- AlPb2Cl7 (space group Pmn21): r2SCAN+rVV10 volumetric mass density 4.02 g/cm³, energy above the convex hull of competing phases 25 meV per atom, atomisation energy per atom 3.51 eV per atom
- Y4CaSi3O13 (space group P63): r²SCAN volumetric mass density 4.45 g/cm³, energy above the convex hull of competing phases -15 meV per atom, atomisation energy per atom 6.89 eV per atom
- TlOs2O8P (space group C2): r²SCAN volumetric mass density 7.54 g/cm³, atomisation energy per atom 5.16 eV per atom
- IrScSi3 (space group I4mm): GGA-PBEsol volumetric mass density 6.656 g/cm³, average nearest-neighbour interatomic distance 2.434 Å, lattice constant a 4.053 Å, unit-cell parameter c 9.761 Å, mean bond length between the Sc site and its 17 nearest neighbours 3.153 Å
- PtXeF8 (space group P-1): r²SCAN volumetric mass density 5.05 g/cm³, energy above the convex hull of competing phases 17 meV per atom, atomisation energy per atom 2.32 eV per atom
- alpha-Sc: r²SCAN volumetric mass density 2.989 g/cm³, average nearest-neighbour interatomic distance 3.232 Å, lattice constant a 3.332 Å, unit-cell parameter c 5.195 Å, mean bond length between the Sc site and its 12 nearest neighbours 3.282 Å; vs measured: density 2.989 g/cm³ (hexagonal close packed, 298 K), a = 3.309, c = 5.273 Å
- AuPt2Hf2 (space group P4/mbm): GGA-PBE volumetric mass density 16.63 g/cm³, energy above the convex hull of competing phases 44 meV per atom, atomisation energy per atom 6.29 eV per atom, total density of states (TDOS) at E_F 0.60 per eV per atom
- Cr2LiSbO6 (space group Pmn21): r²SCAN volumetric mass density 5.27 g/cm³, atomisation energy per atom 4.93 eV per atom
- Zr3Mo2Ga3B (space group P63/mcm): r²SCAN volumetric mass density 7.76 g/cm³, energy above the convex hull of competing phases 38 meV per atom, atomisation energy per atom 5.37 eV per atom, total density of states (TDOS) at E_F 0.53 per eV per atom
- Ti2YO5F (space group Pmc21): r²SCAN volumetric mass density 4.29 g/cm³, energy above the convex hull of competing phases 82 meV per atom, atomisation energy per atom 6.72 eV per atom
- MoB3 (space group R-3m): r²SCAN volumetric mass density 5.83 g/cm³, energy above the convex hull of competing phases 2 meV per atom, atomisation energy per atom 6.39 eV per atom, total density of states (TDOS) at E_F 0.11 per eV per atom
- Os3Hf4Si (space group Im-3m): r²SCAN volumetric mass density 15.82 g/cm³, energy above the convex hull of competing phases 246 meV per atom, atomisation energy per atom 7.37 eV per atom, total density of states (TDOS) at E_F 0.59 per eV per atom
- TcMgB4 (space group Pbam): r²SCAN volumetric mass density 4.82 g/cm³, energy above the convex hull of competing phases 66 meV per atom, atomisation energy per atom 5.72 eV per atom, total density of states (TDOS) at E_F 0.21 per eV per atom
- Cs2HI3Cl2 (space group C2/m): vdW-DF-cx volumetric mass density 3.99 g/cm³, energy above the convex hull of competing phases 48 meV per atom
- Zn2Ho (space group Imma): GGA-PBE volumetric mass density 8.26 g/cm³, energy above the convex hull of competing phases -41 meV per atom, total density of states (TDOS) at E_F 0.61 per eV per atom
- In5SbAs4 (space group Imm2): r²SCAN volumetric mass density 5.55 g/cm³, energy above the convex hull of competing phases 11 meV per atom, atomisation energy per atom 2.95 eV per atom